First-principles data

In experiments on TlCl (Pm-3m), the volume is 29.68 Å³/atom (diffraction).
Q: What does PBEsol give for B1 TlCl?
A: The volume per atom is 31.7 Å3/atom.

Q: What does MACE-MPA-0 (machine-learned potential) give for Y4HfAu5 in P4/mmm (remark: without LO-TO splitting)?
A: The top zone-centre optical mode is 144 cm⁻¹.

Task: estimate the r2SCAN result for Ni5Pt2Ga2 in C2/m.
Answer: spin contribution to the total magnetic moment with SOC 2.14 μB per formula unit

Q: What does r²SCAN+rVV10 give for MgAu2S2 in P41212?
A: The net magnetic moment μ is 0.00 μB/atom.

Q: What does r2SCAN give for Heusler Ni2TaGa?
A: The colour parameter L* is 74, the CIE a* is -6, the b* value is 1 and the CIELAB chroma C* is 6.

In experiments on LaPt2 (Fd-3m), the band gap is 0 eV (a metal, no gap).
Q: What does r²SCAN+rVV10 give for C15 LaPt2 in Fd-3m?
A: The calculated band gap is 0.00 eV.

Q: What does r2SCAN give for LaAgIn3 in C2/m?
A: The Re ε_r at 633 nm wavelength is -9.9 and the ε″(633 nm) is 28.

Q: What does r2SCAN give for Mg5In4Sn2 in Pbam?
A: The bare plasma frequency ω_pl is 6.14 eV, the RMS Fermi velocity is 9.83 ×10⁵ m/s, the ρλ is 13.7 ×10⁻¹⁶ Ω m², the ħω_p,min is 5.29 eV, the Drude plasma energy (maximum over directions) is 6.94 eV and the ρλ product along the best axis is 11.1 ×10⁻¹⁶ Ω m².

Q: What does PBEsol give for HgZn4S4Se in Imm2 (remark: doubtful)?
A: The ε_∞ (isotropic average) is 7.234 and the polarization-averaged long-wavelength refractive index is 2.690.

Task: estimate the r²SCAN+rVV10 result for 1T-ZrTe2 in P-3m1 (remark: metallic, and in good metals electrons carry most of the heat).
Answer: PBEsol+SOC carrier thermal conductivity LσT at 300 K 13 W/(m·K), B/G 1.33, longitudinal sound velocity v_L 2.97 km/s, S-wave velocity V_S 1.82 km/s, Debye velocity 2.01 km/s, Debye temperature θ_D 190 K and κ_min 0.37 W/(m·K)

Q: What does r²SCAN+rVV10 with HSE06 band edges give for YMg(111) on GaS(0001) (remark: this method failed a lab check: a barrier's change between two metals on one substrate)?
A: The electron Schottky barrier is 1.18 eV and the hole Schottky barrier is 1.09 eV.

Task: estimate the PBEsol with spin–orbit coupling result for BaCa2Ag2Sn2 in R-3m.
Answer: unscreened plasma energy ħω_pl 1.6 eV, Fermi-surface rms of the electron group velocity 0.39 ×10⁶ m/s, spin-summed density of states at the Fermi energy 0.19 per eV per atom, electron-phonon coupling parameter λ_ep 0.13, electron–phonon transport coupling constant λ_tr 0.13 and median phonon energy weighted by α_tr²F(ω)/ω 9.5 meV